Simulation summary

With r2SCAN, we obtain for tetragonal YNiGa2Al4 [P4/mmm] an energy above hull (E_hull) of 0.0 meV per atom, an E_coh of 4.14 eV per atom, a DOS at the Fermi level of 0.18 per eV per atom, a γ_bare of 3.36 mJ/(mol K²) and a mass per unit volume of 4.78 g cm⁻³.
With r2SCAN, we obtain for tetragonal Mg3HfRh4 [P4/mmm] an energy above hull (E_hull) of 0.0 meV per atom, an E_coh of 4.90 eV per atom, a DOS at the Fermi level of 0.36 per eV per atom, a γ_bare of 6.72 mJ/(mol K²), a mass per unit volume of 9.00 g cm⁻³ and a ΔEf with SOC of -0.737 eV per atom.
Calculations on tetragonal BaCa2MgPt [P4/mmm] with r2SCAN yield an energy above hull (E_hull) of 81 meV per atom, an E_coh of 3.18 eV per atom, a DOS at the Fermi level of 0.48 per eV per atom, a γ_bare of 5.65 mJ/(mol K²), a mass per unit volume of 4.26 g cm⁻³ and a ΔEf with SOC of -0.439 eV per atom.
Calculations on monoclinic BiSbAs [C2/m] with r2SCAN+rVV10 yield an energy above hull (E_hull) of 37 meV per atom, an E_coh of 2.79 eV per atom, a DOS at the Fermi level of 0.11 per eV per atom, a γ_bare of 0.78 mJ/(mol K²), a mass per unit volume of 7.59 g cm⁻³ and a ΔEf with SOC of 0.025 eV per atom.
With r2SCAN, we obtain for orthorhombic La4Ni13C4 [Cmmm] an energy above hull (E_hull) of 32 meV per atom, an E_coh of 5.34 eV per atom, a DOS at the Fermi level of 0.48 per eV per atom, a γ_bare of 23.5 mJ/(mol K²) and a mass per unit volume of 7.96 g cm⁻³.
With r2SCAN, we obtain for perovskite-type CeRh3B an energy above hull (E_hull) of 0.0 meV per atom, an E_coh of 6.09 eV per atom, a DOS at the Fermi level of 0.81 per eV per atom, a γ_bare of 9.55 mJ/(mol K²) and a mass per unit volume of 10.24 g cm⁻³. In the lab, it shows a Sommerfeld coefficient of 10 mJ/(mol K²) (roughly, below 10 K, from the heat capacity, on a polycrystal).
With r2SCAN, we obtain for Ti2NbZnN [P4/mmm] an energy above hull (E_hull) of 115 meV per atom, an E_coh of 5.25 eV per atom, a DOS at the Fermi level of 0.28 per eV per atom, a γ_bare of 3.25 mJ/(mol K²) and a mass per unit volume of 6.32 g cm⁻³.
Calculations on monoclinic Th3Ir2Ge4 [C2/m] with r2SCAN yield an energy above hull (E_hull) of 0.0 meV per atom, an E_coh of 6.23 eV per atom, a DOS at the Fermi level of 0.33 per eV per atom, a γ_bare of 7.11 mJ/(mol K²), a mass per unit volume of 11.58 g cm⁻³ and a ΔEf with SOC of -0.948 eV per atom.
Calculations on monoclinic Cu2AsCl6 [C2/c] with r2SCAN+U+rVV10 yield an energy above hull (E_hull) of 91 meV per atom, a DOS at the Fermi level of 0.36 per eV per atom, a γ_bare of 7.56 mJ/(mol K²) and a mass per unit volume of 3.22 g cm⁻³.
With r2SCAN, we obtain for tetragonal MgTiPt2 [P4/mmm] an energy above hull (E_hull) of 0.0 meV per atom, an E_coh of 5.41 eV per atom, a DOS at the Fermi level of 0.36 per eV per atom, a γ_bare of 3.40 mJ/(mol K²), a mass per unit volume of 12.41 g cm⁻³ and a ΔEf with SOC of -0.950 eV per atom.
With r2SCAN, we obtain for AlB2-type MnB2 [P6/mmm] an energy above hull (E_hull) of 3 meV per atom, an E_coh of 5.54 eV per atom, a DOS at the Fermi level of 0.08 per eV per atom, a γ_bare of 0.54 mJ/(mol K²) and a mass per unit volume of 5.38 g cm⁻³. As measured, MnB2 (P6/mmm) has a Sommerfeld coefficient of 2.799 mJ/(mol K²) and a density of 5.37 g/cm³ (X-ray density).
Calculations on monoclinic Sc3Ti2TaN6 [C2/m] with r2SCAN yield an energy above hull (E_hull) of 35 meV per atom, an E_coh of 6.81 eV per atom, a DOS at the Fermi level of 0.33 per eV per atom, a γ_bare of 9.4 mJ/(mol K²), a mass per unit volume of 6.54 g cm⁻³ and a ΔEf with SOC of -1.965 eV per atom.
Calculations on rhombohedral ScZr2Rh4Zn [R-3m] with r2SCAN yield an energy above hull (E_hull) of 24 meV per atom, an E_coh of 5.72 eV per atom, a DOS at the Fermi level of 0.60 per eV per atom, a γ_bare of 11.36 mJ/(mol K²) and a mass per unit volume of 8.99 g cm⁻³.
Calculations on monoclinic Pd8InSe2 [Cm] with r2SCAN yield an energy above hull (E_hull) of 59 meV per atom, an E_coh of 3.94 eV per atom, a DOS at the Fermi level of 0.44 per eV per atom, a γ_bare of 11.4 mJ/(mol K²) and a mass per unit volume of 10.45 g cm⁻³.
Calculations on La6As5P [C2/m] with r2SCAN+rVV10 yield an energy above hull (E_hull) of 2 meV per atom, an E_coh of 5.52 eV per atom, a DOS at the Fermi level of 0.016 per eV per atom, a γ_bare of 0.5 mJ/(mol K²) and a mass per unit volume of 5.88 g cm⁻³.
Calculations on rhombohedral Y2RhIr3 [R-3m] with r2SCAN yield an energy above hull (E_hull) of 0.0 meV per atom, an E_coh of 6.70 eV per atom, a DOS at the Fermi level of 0.52 per eV per atom, a γ_bare of 7.32 mJ/(mol K²), a mass per unit volume of 13.35 g cm⁻³ and a ΔEf with SOC of -0.861 eV per atom.